{"formula": "BaSe3 (P-421m, 8 atoms per cell, powder, Guinier X-ray diffraction)", "source": "experimental", "volume of the conventional unit cell": "225.2 Å³, or 28.15 Å³ per atom"}
{"formula": "SrSc2S4 (Pnma, Z = 4, diffraction)", "source": "experimental", "volume of the conventional unit cell": "600.4 Å³, or 21.44 Å³ per atom"}
{"formula": "Ho2Sb5 (P21/m, Z = 4, diffraction)", "source": "experimental", "volume of the conventional unit cell": "766.2 Å³, or 27.37 Å³ per atom"}
{"formula": "HfGa2Co (I4mm, Z = 20, diffraction)", "source": "experimental", "volume of the conventional unit cell": "1213 Å³, or 15.17 Å³ per atom"}
{"formula": "NiGe (Pnma, 8 atoms per cell)", "source": "experimental", "volume of the conventional unit cell": "107.2 Å³, or 13.40 Å³ per atom"}
{"formula": "SmCo3B2 (P6/mmm, 6 atoms per cell, diffraction)", "source": "experimental", "volume of the conventional unit cell": "67.73 Å³, or 11.29 Å³ per atom"}
{"formula": "Ni5Se4Br2O12 (P-1, 23 atoms per cell, 293 K, diffraction)", "source": "experimental", "volume of the conventional unit cell": "334.8 Å³, or 14.56 Å³ per atom"}
{"formula": "BaZn2Sn2 (P4/nmm, 10 atoms per cell, diffraction)", "source": "experimental", "volume of the conventional unit cell": "249.2 Å³, or 24.92 Å³ per atom"}
{"formula": "Pb2Bi2Se5 (Pb2Bi2Se5 type, P-3m1, Z = 1)", "source": "experimental", "volume of the conventional unit cell": "253.2 Å³, or 28.14 Å³ per atom"}
{"formula": "UInNi4 (UNi5 type, F-43m, 24 atoms per cell)", "source": "experimental", "volume of the conventional unit cell": "327.1 Å³, or 13.63 Å³ per atom"}
{"formula": "Nb3Sn (A15, Pm-3n, Z = 2, annealed at 1200 C)", "source": "experimental", "volume of the conventional unit cell": "148 Å³, or 18.50 Å³ per atom"}
{"formula": "SrMnO3 (P63/mmc, 20 atoms per cell, diffraction)", "source": "experimental", "volume of the conventional unit cell": "232.8 Å³, or 11.64 Å³ per atom"}
{"formula": "FeGe2 (I4/mcm, Z = 4, 4.2 K, neutron powder diffraction)", "source": "experimental", "volume of the conventional unit cell": "171.2 Å³, or 14.27 Å³ per atom"}
{"formula": "K2Mg(NH2BH3)4 (I41/a, Z = 4)", "source": "experimental", "volume of the conventional unit cell": "1251 Å³, or 10.09 Å³ per atom"}
{"formula": "CdSe (cubic, F-43m, Z = 4)", "source": "experimental", "volume of the conventional unit cell": "223.6 Å³, or 27.96 Å³ per atom"}
{"formula": "Nb4Co2C (eta (filled Ti2Ni type), Fd-3m, Z = 16)", "source": "experimental", "volume of the conventional unit cell": "1573 Å³, or 14.04 Å³ per atom"}
{"formula": "YB2Ru3 (P6/mmm, 6 atoms per cell, powder X-ray diffraction)", "source": "experimental", "volume of the conventional unit cell": "78.58 Å³, or 13.10 Å³ per atom"}
{"formula": "H2C2NO (Pna21, Z = 8, 298 K, diffraction)", "source": "experimental", "volume of the conventional unit cell": "449.3 Å³, or 9.36 Å³ per atom"}
{"formula": "Rb2MnTe2 (Ibam, 20 atoms per cell, diffraction)", "source": "experimental", "volume of the conventional unit cell": "781.6 Å³, or 39.08 Å³ per atom"}
{"formula": "Co (γ (β), face-centered cubic, Fm-3m, 4 atoms per cell)", "source": "experimental", "volume of the conventional unit cell": "44.51 Å³, or 11.13 Å³ per atom"}
{"formula": "LaCoO3 (R-3c, hexagonal axes, Z = 6, 295 K, powder XRD)", "source": "experimental", "volume of the conventional unit cell": "335.2 Å³, or 11.17 Å³ per atom"}
{"formula": "MgCO3 (calcite structure, R-3c, hexagonal axes, 30 atoms per cell, powder, 300 K, energy-dispersive XRD)", "source": "experimental", "volume of the conventional unit cell": "279.5 Å³, or 9.32 Å³ per atom"}
{"formula": "Zn(H2O)6SiF6 (J6_1 type, R-3, hexagonal axes, Z = 3)", "source": "experimental", "volume of the conventional unit cell": "727.5 Å³, or 9.33 Å³ per atom"}
{"formula": "Gd2CuO4 (I4/mmm, Z = 2, diffraction)", "source": "experimental", "volume of the conventional unit cell": "179.9 Å³, or 12.85 Å³ per atom"}
{"formula": "Ta3B2 (tetragonal, U3Si2 type, P4/mbm, Z = 2)", "source": "experimental", "volume of the conventional unit cell": "125.7 Å³, or 12.57 Å³ per atom"}
{"formula": "Ba3ZnTa2O9 (perovskite, P-3m1, Z = 1, ceramic)", "source": "experimental", "volume of the conventional unit cell": "205.5 Å³, or 13.70 Å³ per atom"}
{"formula": "Y3Si5N9O (Pbcm, Z = 4, 150 K, diffraction)", "source": "experimental", "volume of the conventional unit cell": "851.4 Å³, or 11.82 Å³ per atom"}
{"formula": "Ca3PCl3 (Mg3NF3 type, Pm-3m, 7 atoms per cell, powder, X-ray diffraction)", "source": "experimental", "volume of the conventional unit cell": "183.5 Å³, or 26.22 Å³ per atom"}
{"formula": "Y2GaCo2 (Immm, Z = 2, single-crystal and powder diffraction)", "source": "experimental", "volume of the conventional unit cell": "186.8 Å³, or 18.68 Å³ per atom"}
{"formula": "SmMnSe2ClO6 (P-1, Z = 2, diffraction)", "source": "experimental", "volume of the conventional unit cell": "347 Å³, or 15.77 Å³ per atom"}
{"formula": "Cu2CoSnS4 (stannite, I-42m, Z = 2, powder XRD)", "source": "experimental", "volume of the conventional unit cell": "314.8 Å³, or 19.68 Å³ per atom"}
{"formula": "RuSi (cubic, T^4, P213, Z = 4)", "source": "experimental", "volume of the conventional unit cell": "103.8 Å³, or 12.98 Å³ per atom"}